Computed values

r2SCAN+rVV10 run on NbTe2 in P63/mmc, hexagonal finished: energy above hull = 0.0 meV/atom, cohesive energy = 4.47 eV/atom, states at Fermi level = 0.31 per eV per atom, unenhanced Sommerfeld coefficient = 2.22 mJ/(mol K²), density = 6.92 g/cm³, formation energy with spin-orbit coupling = -0.539 eV/atom [observed: NbTe2 (C2/m): Sommerfeld coefficient 3 mJ/(mol K²), density 7.6 g/cm³]
r2SCAN meta-GGA run on Pt8Y in I4/mmm, tetragonal finished: energy above hull = 50 meV/atom, cohesive energy = 5.95 eV/atom, states at Fermi level = 1.07 per eV per atom, unenhanced Sommerfeld coefficient = 22.68 mJ/(mol K²), density = 18.86 g/cm³, formation energy with spin-orbit coupling = -0.419 eV/atom
r2SCAN+U run on CuMgO4Rh in Imma, orthorhombic finished: energy above hull = 71 meV/atom, states at Fermi level = 0.26 per eV per atom, unenhanced Sommerfeld coefficient = 4.34 mJ/(mol K²), density = 5.50 g/cm³
r2SCAN meta-GGA run on Co2NiSi in I-4m2, tetragonal finished: energy above hull = 75 meV/atom, cohesive energy = 4.94 eV/atom, states at Fermi level = 0.73 per eV per atom, unenhanced Sommerfeld coefficient = 6.88 mJ/(mol K²), density = 8.09 g/cm³
r2SCAN meta-GGA run on Hf2ScZr in R3m, rhombohedral finished: energy above hull = 74 meV/atom, cohesive energy = 5.55 eV/atom, states at Fermi level = 1.31 per eV per atom, unenhanced Sommerfeld coefficient = 12.40 mJ/(mol K²), density = 8.85 g/cm³, formation energy with spin-orbit coupling = 0.055 eV/atom
r2SCAN meta-GGA run on Ir2Ni4Pt3 in C2/m, monoclinic finished: energy above hull = 63 meV/atom, cohesive energy = 5.57 eV/atom, states at Fermi level = 0.96 per eV per atom, unenhanced Sommerfeld coefficient = 20.25 mJ/(mol K²), density = 16.75 g/cm³, formation energy with spin-orbit coupling = -0.031 eV/atom
r2SCAN meta-GGA run on Al9BaCo2 in P6/mmm, hexagonal finished: energy above hull = 0.0 meV/atom, cohesive energy = 4.07 eV/atom, states at Fermi level = 0.13 per eV per atom, unenhanced Sommerfeld coefficient = 3.7 mJ/(mol K²), density = 3.89 g/cm³
r2SCAN meta-GGA run on PtRhW in Imm2, orthorhombic finished: energy above hull = 0.0 meV/atom, cohesive energy = 6.67 eV/atom, states at Fermi level = 0.53 per eV per atom, unenhanced Sommerfeld coefficient = 3.75 mJ/(mol K²), density = 18.1 g/cm³, formation energy with spin-orbit coupling = -0.293 eV/atom
r2SCAN meta-GGA run on Ac2CoSi3 in Fmmm, orthorhombic finished: energy above hull = 9 meV/atom, cohesive energy = 4.92 eV/atom, states at Fermi level = 0.43 per eV per atom, unenhanced Sommerfeld coefficient = 6.06 mJ/(mol K²), density = 7.15 g/cm³, formation energy with spin-orbit coupling = -0.626 eV/atom
r2SCAN meta-GGA run on Ga2LiRh in Fm-3m, cubic finished: energy above hull = 0.0 meV/atom, cohesive energy = 3.75 eV/atom, states at Fermi level = 0.34 per eV per atom, unenhanced Sommerfeld coefficient = 3.24 mJ/(mol K²), density = 7.64 g/cm³ [observed: Sommerfeld coefficient 4.72 mJ/(mol K²)]
r2SCAN meta-GGA run on HfNi8 in I4/mmm finished: energy above hull = 69 meV/atom, cohesive energy = 5.00 eV/atom, states at Fermi level = 0.93 per eV per atom, unenhanced Sommerfeld coefficient = 19.71 mJ/(mol K²), density = 10.42 g/cm³, formation energy with spin-orbit coupling = -0.157 eV/atom
r2SCAN meta-GGA run on Ag3AlLa3 in C2/m, monoclinic finished: energy above hull = 49 meV/atom, cohesive energy = 3.72 eV/atom, states at Fermi level = 0.96 per eV per atom, unenhanced Sommerfeld coefficient = 15.82 mJ/(mol K²), density = 6.73 g/cm³
r2SCAN meta-GGA run on Ca2Zn5Ga3 in Ibam finished: energy above hull = 18 meV/atom, cohesive energy = 2.37 eV/atom, states at Fermi level = 0.34 per eV per atom, unenhanced Sommerfeld coefficient = 8.0 mJ/(mol K²), density = 5.48 g/cm³
r2SCAN+rVV10 run on Sb2Y6Zn in P-62m, hexagonal finished: energy above hull = 0.0 meV/atom, cohesive energy = 4.47 eV/atom, states at Fermi level = 0.38 per eV per atom, unenhanced Sommerfeld coefficient = 8.10 mJ/(mol K²), density = 5.62 g/cm³, formation energy with spin-orbit coupling = -0.764 eV/atom
r2SCAN meta-GGA run on GaIrMnNb in F-43m, cubic finished: energy above hull = 121 meV/atom, cohesive energy = 5.29 eV/atom, states at Fermi level = 0.53 per eV per atom, unenhanced Sommerfeld coefficient = 4.96 mJ/(mol K²), density = 11.35 g/cm³, formation energy with spin-orbit coupling = -0.387 eV/atom
r2SCAN+rVV10 run on CeI4Sc in P2/m, monoclinic finished: energy above hull = 62 meV/atom, cohesive energy = 3.78 eV/atom, states at Fermi level = 0.56 per eV per atom, unenhanced Sommerfeld coefficient = 7.86 mJ/(mol K²), density = 5.14 g/cm³, formation energy with spin-orbit coupling = -1.366 eV/atom
r2SCAN+rVV10 run on CoTeSe in P3m1 finished: energy above hull = 54 meV/atom, cohesive energy = 3.62 eV/atom, states at Fermi level = 0.48 per eV per atom, unenhanced Sommerfeld coefficient = 3.36 mJ/(mol K²), density = 7.33 g/cm³, formation energy with spin-orbit coupling = -0.224 eV/atom
r2SCAN meta-GGA run on Ba4O12Rh3Zr in R-3m, rhombohedral finished: energy above hull = 0.0 meV/atom, cohesive energy = 5.53 eV/atom, states at Fermi level = 0.34 per eV per atom, unenhanced Sommerfeld coefficient = 16.2 mJ/(mol K²), density = 6.79 g/cm³
r2SCAN meta-GGA run on Sc3P2Te in P-3m1 finished: energy above hull = 23 meV/atom, cohesive energy = 5.15 eV/atom, states at Fermi level = 0.25 per eV per atom, unenhanced Sommerfeld coefficient = 3.60 mJ/(mol K²), density = 4.31 g/cm³, formation energy with spin-orbit coupling = -1.631 eV/atom
r2SCAN meta-GGA run on Pt3RhV2 in Pmm2, orthorhombic finished: energy above hull = 34 meV/atom, cohesive energy = 5.85 eV/atom, states at Fermi level = 0.68 per eV per atom, unenhanced Sommerfeld coefficient = 9.66 mJ/(mol K²), density = 15.33 g/cm³, formation energy with spin-orbit coupling = -0.536 eV/atom
r2SCAN meta-GGA run on Ir2MnW in I4/mmm, tetragonal finished: energy above hull = 56 meV/atom, cohesive energy = 6.69 eV/atom, states at Fermi level = 0.64 per eV per atom, unenhanced Sommerfeld coefficient = 6.04 mJ/(mol K²), density = 18.12 g/cm³, formation energy with spin-orbit coupling = -0.328 eV/atom
r2SCAN meta-GGA run on Mg3Si2 in P43212 finished: energy above hull = 175 meV/atom, cohesive energy = 2.90 eV/atom, states at Fermi level = 0.26 per eV per atom, unenhanced Sommerfeld coefficient = 3.05 mJ/(mol K²), density = 2.29 g/cm³
r2SCAN meta-GGA run on Ru2TaZr in Fm-3m, cubic finished: energy above hull = 57 meV/atom, cohesive energy = 7.08 eV/atom, states at Fermi level = 0.74 per eV per atom, unenhanced Sommerfeld coefficient = 6.96 mJ/(mol K²), density = 11.98 g/cm³, formation energy with spin-orbit coupling = -0.523 eV/atom
r2SCAN meta-GGA run on Ca2CuSn3 in Pmm2, orthorhombic finished: energy above hull = 81 meV/atom, cohesive energy = 3.42 eV/atom, states at Fermi level = 0.29 per eV per atom, unenhanced Sommerfeld coefficient = 4.08 mJ/(mol K²), density = 5.11 g/cm³, formation energy with spin-orbit coupling = -0.450 eV/atom
r2SCAN meta-GGA run on FeMn3W2 in P63/mmc, hexagonal finished: energy above hull = 118 meV/atom, cohesive energy = 4.93 eV/atom, states at Fermi level = 0.58 per eV per atom, unenhanced Sommerfeld coefficient = 8.16 mJ/(mol K²), density = 12.53 g/cm³, formation energy with spin-orbit coupling = 0.125 eV/atom
r2SCAN meta-GGA run on In2ScZr9 in P4/mmm, tetragonal finished: energy above hull = 37 meV/atom, cohesive energy = 5.18 eV/atom, states at Fermi level = 1.04 per eV per atom, unenhanced Sommerfeld coefficient = 29.5 mJ/(mol K²), density = 6.67 g/cm³
r2SCAN meta-GGA run on MnPd3As2 in P-1 finished: energy above hull = 90 meV/atom, cohesive energy = 3.88 eV/atom, states at Fermi level = 0.53 per eV per atom, unenhanced Sommerfeld coefficient = 7.44 mJ/(mol K²), density = 9.25 g/cm³
r2SCAN meta-GGA run on Rh7Sn2Sr3 in R-3m, rhombohedral finished: energy above hull = 28 meV/atom, cohesive energy = 4.58 eV/atom, states at Fermi level = 0.82 per eV per atom, unenhanced Sommerfeld coefficient = 23.3 mJ/(mol K²), density = 8.63 g/cm³, formation energy with spin-orbit coupling = -0.416 eV/atom
r2SCAN meta-GGA run on AuCu3Y2 in Fmmm, orthorhombic finished: energy above hull = 47 meV/atom, cohesive energy = 4.31 eV/atom, states at Fermi level = 0.52 per eV per atom, unenhanced Sommerfeld coefficient = 7.32 mJ/(mol K²), density = 8.18 g/cm³, formation energy with spin-orbit coupling = -0.433 eV/atom
r2SCAN meta-GGA run on Ge7Ir3 in Im-3m, cubic finished: energy above hull = 10 meV/atom, cohesive energy = 5.08 eV/atom, states at Fermi level = 0.07 per eV per atom, unenhanced Sommerfeld coefficient = 1.5 mJ/(mol K²), density = 10.93 g/cm³, formation energy with spin-orbit coupling = -0.216 eV/atom
r2SCAN meta-GGA run on AgAl2CoIr2Ti2 in P-4m2, tetragonal finished: energy above hull = 100 meV/atom, cohesive energy = 5.51 eV/atom, states at Fermi level = 0.56 per eV per atom, unenhanced Sommerfeld coefficient = 10.56 mJ/(mol K²), density = 10.13 g/cm³, formation energy with spin-orbit coupling = -0.706 eV/atom
r2SCAN meta-GGA run on C3Co3Mo4Sc2 in C2/c, monoclinic finished: energy above hull = 87 meV/atom, cohesive energy = 5.85 eV/atom, states at Fermi level = 0.41 per eV per atom, unenhanced Sommerfeld coefficient = 11.5 mJ/(mol K²), density = 7.26 g/cm³